* Hf2NbC3 (space group P-3m1): DFT (r2SCAN) ΔHf -0.95 eV/atom
* CuSc3P2Te2 (space group P-4m2): PET-OMat-S+D3(BJ) (machine-learned potential) (remark: doubtful: it relaxed to a cell whose proportions differ from the given one's by over 8%) ΔHf -0.77 eV/atom
* Nb6MnAl2 (space group P-62m): DFT (r2SCAN) ΔHf -0.12 eV/atom
* Mg4Co2Zn3Cd3 (space group R-3m), 1 + 1 superlattice: MACE-MPA-0 (machine-learned potential) ΔHf 0.00 eV/atom
* Bi2SnS4 (space group Pnma): DFT (r2SCAN) ΔHf -0.41 eV/atom
* TiFe (space group Pm-3m): r2SCAN+D4 ΔHf -0.23 eV/atom [expt.: formation enthalpy = -45 kJ/mol (298 K, solution calorimetry in liquid Al)]
* Ta2VSnC2S2 (space group R-3m): DFT (r2SCAN) ΔHf -0.68 eV/atom
* HfTa2C3 (space group Immm): DFT-PBEsol ΔHf -0.81 eV/atom
* In2NbO5 (space group P63/mmc): DFT (r2SCAN) ΔHf -1.98 eV/atom
* Mn4FeRu3Ni4Ga4 (space group P-43m): DFT (LDA) ΔHf -0.14 eV/atom
* LaAg4Ga2 (space group Cmmm): DFT (r2SCAN) ΔHf -0.32 eV/atom
* MgPb2Fe2S5 (space group R3m): DFT-PBEsol ΔHf -0.47 eV/atom
* Mg2CdZnSe4 (space group P3m1): PBEsol+D3(BJ) ΔHf -0.83 eV/atom
* Ni7Pd2As2 (space group P-1): DFT (r2SCAN) ΔHf -0.08 eV/atom
* CdInSnMoO6 (space group R3): r2SCAN+U ΔHf -1.81 eV/atom
* Rb2HgBr3Cl (space group Cm): DFT (LDA) (remark: doubtful: it includes the strain energy of another functional's geometry) ΔHf -1.45 eV/atom